Simulation summary

| crystal | symmetry | system | functional | remark | result | experimental value |
|---|---|---|---|---|---|---|
| monoclinic NaAl(SO4)2 | C2/m | - | HSE06 | - | calculated bandgap 7.71 eV | - |
| CsVF4 | Pmmn | - | r2SCAN+U | - | calculated minimum direct band gap 1.86 eV | - |
| CdNiPt2O6 | Cmmm | - | r2SCAN | - | total magnetic moment per atom 0.00 Bohr magnetons per atom | - |
| trigonal Bi2Se2S | P3m1 | - | r2SCAN+D4 | - | enthalpy of formation -0.42 eV atom⁻¹ | - |
| orthorhombic Cu2Ga2Se3S | Fmm2 | - | HSE06 | - | calculated minimum direct band gap 1.10 eV; D_calc 5.23 g/cm^3; energy above the lowest-energy combination of other phases 17 meV atom⁻¹ | CuGaS0.5Se1.5 (alloy, I-42d): band gap = 1.87 eV (experimental value quoted from Samanta) |
| SbOF | Aem2 | - | PBE | - | D_calc 4.48 g/cm^3; E_coh 4.07 eV atom⁻¹ | - |
| orthorhombic BaTe2O7 | Imma | - | PBE | - | D_calc 5.52 g/cm^3; energy above the lowest-energy combination of other phases 65 meV atom⁻¹; E_coh 4.16 eV atom⁻¹ | - |
| Li2CN2 | I4/mmm | +3% biaxial strain in the (001) plane | LDA | - | mean atomic volume 11.5 Å³ per atom | unstrained Li2CN2 (I4/mmm): volume = 11.78 Å³/atom (diffraction) |
| monoclinic Rb2TlSn3F9 | Pm | - | r2SCAN | - | enthalpy of formation -2.51 eV atom⁻¹ | - |
| hexagonal Ba4Al2Hf2O11 | P63/mmc | - | r2SCAN | - | calculated minimum direct band gap 2.21 eV | - |
| FeOCl-type TiNBr | - | - | r2SCAN | - | smallest splitting between the lowest and next conduction bands near the conduction band minimum 1.27 eV; minimum splitting between the top two valence bands near the VBM 0.15 eV; r²SCAN mean in-plane hole mass 0.25 m₀ | - |
| ZB GaAs | - | -3% biaxial strain in the (001) plane | MS2 | - | mean atomic volume 21.8 Å³ per atom | unstrained GaAs (F-43m): volume = 22.59 Å³/atom (diffraction) |
| cubic TaAg3 | Pm-3m | - | PBEsol | - | mean atomic volume 17.1 Å³ per atom | - |
| KLuF4 | Cmcm | - | r2SCAN | - | D_calc 4.36 g/cm^3; energy above the lowest-energy combination of other phases 75 meV atom⁻¹; E_coh 5.34 eV atom⁻¹ | KLuF4 (phase not stated): density = 5.2 g/cm³ |
| zinc-blende CdSe | F-43m | at 4 GPa | PET-OMat-S (machine-learned potential) | - | mean atomic volume 27.7 Å³ per atom | CdSe (P63mc) at ambient pressure: volume = 28.05 Å³/atom (diffraction) |
| La3EuIr2Si6 | P6/mmm | - | r2SCAN | - | D_calc 7.20 g/cm^3; energy above the lowest-energy combination of other phases 1 meV atom⁻¹; E_coh 5.63 eV atom⁻¹; DOS(E_F) 0.38 per eV per atom | - |
| orthorhombic Sr2Ge (110) | Pnma | 6.6 Å film | PBE+D3(BJ) | doubtful: it includes the strain energy of another functional's geometry | surface formation energy 0.93 J/m² | - |
| trigonal LiPtBi2 | P-3m1 | - | phonons alone in r2SCAN, at 300 K | - | r2SCAN electron mean free path at 300 K 11.4 nm | - |
| cubic CsH | Pm-3m | - | HSE06@PBE | - | calculated bandgap 3.64 eV | CsH (Fm-3m): band gap = 4.4 eV (at zero pressure) |
| gallium-doped silicon (5×10¹⁸ cm⁻³) topped by 35 nm doped with phosphorus to 4×10²⁰ cm⁻³, after a drive-in of 0.001 s at 1180 °C | - | - | r2SCAN solubility by mass action in a pair-diffusion simulation | - | surface concentration of electrically active dopant 26.3 10¹⁹ cm⁻³ | - |
| cubic Li2PtIn | F-43m | - | PBEsol | - | DOS within ~0.2 eV of E_F 0.353 states/eV per atom; mean Fermi speed 8.804 10⁵ m/s; Hill shear modulus 24.34 GPa; Hill Young's modulus E_H 66.43 GPa; elastic tensor component C11 92.54 GPa; elastic tensor component C12 76.27 GPa | - |
| monoclinic NiFeO(AsO4) | C2/c | transition: Néel | r2SCAN+U fit to orders | - | mean-field T_N from exchange constants fitted to magnetic orderings 324 K; Curie–Weiss temperature Θ_CW from exchange parameters fitted to magnetic orderings -315 K; magnon band width W_mag (fit to spin configurations) 44 meV; magnon velocity v_m by energy-mapping analysis 15.6 km s⁻¹ | - |
| monoclinic Mn5Fe2S8 | C2 | - | r2SCAN+rVV10 | - | energy above the lowest-energy combination of other phases 36 meV atom⁻¹ | - |
| monoclinic Si2GeN4 (010) | P21/m | 7.4 Å film | revPBE | - | calculated bandgap 1.02 eV | - |